Simulation summary

With DFT (r2SCAN), we obtain for La2Sn3 (P4/mbm) a spectral reflectance R(λ) at 450 nm of 53 %, a spectral reflectance R(λ) at 550 nm of 52 %, a spectral reflectance R(λ) at 633 nm of 53 % and a spectral reflectance R(λ) at 650 nm of 53 %.
With r2SCAN+rVV10, we obtain for Ba2SrTe3 (Immm) a m*h,b of 0.62 m0, a hole eff. mass (a direction) of 0.69 m0 and a hole effective mass along [001] of 0.70 m0.
With DFT (r2SCAN), we obtain for Sr2Ru2Si2C (C2/m) a Vzz at the Sr nucleus of -1.61 ×10²¹ V/m², an EFG asymmetry parameter η at the Sr site of 0.13, an unsigned quadrupole coupling constant (QCC) of Sr of 11.8 MHz, a frequency of the uppermost Sr NQR line of 1.97 MHz, a Vzz at the Ru nucleus of -1.75 ×10²¹ V/m² and an EFG asymmetry parameter η at the Ru site of 0.90.
Calculations on NaTaO3(001) with a Pd(111) overlayer with r2SCAN+rVV10 (remark: this method failed a lab check: a work of adhesion's change between two substrates) yield a reversible work per unit area to separate the interface into two free surfaces of 1.00 J m-2, a work of adhesion (capped at twice the metal surface energy) of 1.00 J m-2 and a contact angle θ of 118 degrees.
Calculations on NbNiCd (F-43m) with MACE-MPA-0 (machine-learned potential) yield a lowest zone-center optical phonon frequency (negative if imaginary) of 183.3 cm^-1.
With DFT (r2SCAN), we obtain for CuCdF4 (I4/mcm) a distance to the convex hull of 0.0 meV per atom, an E_coh of 3.59 eV atom⁻¹ and a crystal density of 5.73 g/cm^3.
With r2SCAN+rVV10 shifted to the HSE06 gap, we obtain for NaAg2Br2Cl (Cmc21) a refractive index na at 589 nm of 1.82, an index of refraction for b-polarized light (589 nm) of 1.85 and a refractive index along the c axis at 589 nm of 1.85.
Calculations on pyrochlore Lu2Sn2O7 with DFT (r2SCAN) yield a κ_lat along the a axis at room temperature from the phonon Boltzmann equation in r2SCAN of 2.33 W/mK, a component of the lattice thermal conductivity tensor along b at room temperature (DFT-r2SCAN, BTE) of 2.33 W/mK, a c-axis lattice thermal conductivity at room temperature from the Boltzmann transport equation with r2SCAN of 2.33 W/mK, a κ-weighted median phonon MFP (r2SCAN, BTE, 300 K) of 20.0 nm, a lattice contribution to the thermal conductivity at room temperature (directional average, single isotope per element, r2SCAN + BTE) of 2.34 W/mK and a four-phonon contribution to the total scattering rate of heat-carrying phonons at room temperature (BTE, r2SCAN) of 17.8 %.
Calculations on post-perovskite CaIrO3 with revTPSS (remark: in its own antiferromagnetic order) yield a net spin moment of 0.0 Bohr magnetons per atom. In experiments on it, the saturation moment per atom is 0.008 μB (polycrystal, 5 K, SQUID magnetometry).
Calculations on Zr2Co2NiPd (C2/m) with EAM (force field) yield a modulus of rigidity (Hill average) of 55.01 GPa, a modulus of elasticity (Hill average) of 148.6 GPa, a ν (Hill average) of 0.351, a longitudinal wave speed cL in a polycrystal of 5.283 km/s, a polycrystalline shear wave velocity of 2.534 km/s and a θD^el of 343.7 K.
With DFT (r2SCAN), we obtain for Ba3GaAlGe2 (Imm2) an unscreened plasma frequency of 2.1 eV, a root-mean-square Fermi velocity of 0.39 ×10⁶ m/s, a logarithmic average phonon frequency ω_log of 11 meV, an α²F(ω)/ω-weighted RMS phonon energy of 14 meV, a product λ⟨ω²⟩ of electron-phonon coupling strength and mean-square phonon energy of 71 meV² and a phonon energy at 50% of the integrated e-ph coupling strength λ of 11 meV.
With HSE06 with spin–orbit coupling, we obtain for holes in Rb2CrO4 (Pnma) (remark: The holes are so heavy that they may hop rather than move in bands, which the calculation assumes) a peak thermoelectric power factor per relaxation time at room temperature of 7.7 ×10¹⁰ W/(m K² s).
With DFT (r2SCAN), we obtain for SrZnUO5 (C2/c) a formation energy per atom of -2.9 eV atom⁻¹.
With DFT (r2SCAN), we obtain for La3YAl8 (P3m1) a spectral position of the reflectivity minimum of 740 nm and a dip reflectance of 59 %.
With self-consistent phonons (a learned potential corrected by r2SCAN+rVV10, on DFT's structure as the potential relaxed it when warm), we obtain for Ag2Mg7Cd4I18Br6 (P312) (temperature: 300) a minimum static SCPH frequency in the supercell at room temperature with a machine-learned potential corrected to r2SCAN of 13 cm^-1, a lowest static phonon frequency among unit-cell-doubling modes at room temperature from SCPH using an r²SCAN-corrected interatomic potential of 13 cm^-1, a static-limit frequency of the softest q = 0 optical phonon at room temperature from SCPH with a machine-learned force field corrected to r²SCAN of 24 cm^-1, a static frequency of the lowest zone-center optical phonon, if polar, at room temperature (SCPH, r2SCAN-corrected potential) of 24 cm^-1, a degree of anharmonicity at room temperature (SCPH, machine-learned potential corrected to r2SCAN+rVV10) of 0.35 and a vibrational free energy at room temperature from SCPH with an r2SCAN-corrected potential of -64.7 meV per atom.
Calculations on YScS2Br2 (Pmm2) with r2SCAN+rVV10 shifted to the HSE06 gap yield a direct optical absorption onset E_onset at 1 μm⁻¹ of 3.60 eV, a calculated onset energy in excess of the band gap Eg of 0.36 eV, a direct optical absorption onset E_onset at 10 μm⁻¹ of 3.85 eV, a 589 nm absorption coefficient due to k-conserving transitions of 0.00 per μm and a η_max of an ideal 0.5 μm thick solar cell (direct transitions only) of 1.0 %.
Calculations on Ti5NbC5 (Cm) with DFT (r2SCAN) yield an average volume per atom of 11 Å^3/atom.
Calculations on UCoGa (P-62m) with GAM (remark: doubtful) yield a formation energy per atom of -0.5 eV atom⁻¹.
Calculations on BiI3/PbI2 bilayer with r2SCAN+rVV10 yield an interlayer adhesion energy of 8.25 meV/Å² and a vdW gap width of 3.779 Å.
With DFT (r2SCAN), we obtain for CaRu2SiP (I4mm) a DOS at the Fermi level of 0.53 per eV per atom.
Calculations on electrons in BaCa2PdO5 (Immm) with HSE06 with spin–orbit coupling yield a maximum PF/τ at room temperature with a Seebeck coefficient of at least 100 μV/K in magnitude of 23 ×10¹⁰ W/(m K² s).
Calculations on MnCoAs2 (Pmc21) with DFT (r2SCAN) yield an average volume per atom of 15 Å^3/atom.
Calculations on TaRuAl (Imma) with DFT (PBEsol) yield a lowest zone-center optical phonon frequency (negative if imaginary) of -80.20 cm^-1.
Calculations on MgHf3Ru2 (P4/mmm) with DFT (r2SCAN) yield a minimum Hf–Ru interatomic distance of 2.79 Å and a minimum Mg–Hf interatomic distance of 3.00 Å.